DFT results

| formula | space group | system | theory | result | experimental value |
|---|---|---|---|---|---|
| ZrGe2 (zirconium digermanide) | Cmcm | - | r2SCAN | volume 18.2 Å³ per atom | volume = 17.78 Å³/atom (diffraction) |
| Mg(OH)F (magnesium hydroxyfluoride) | Pmn21 | - | r2SCAN | volume 8.7 Å³ per atom | Mg(OH)F (Pnma): volume = 9.10 Å³/atom (diffraction) |
| CaC2 (calcium carbide) | I4/mmm | biaxially strained by +0.8% in the (100) plane | HSE06@PBE | computed band gap 2.43 eV | - |
| ordered Hf0.5Ti0.5S0.5Se1.5 | Pm | free-standing 2D crystal, 2 ML | PBE+D3(BJ) | cleavage energy 0.49 J/m² | - |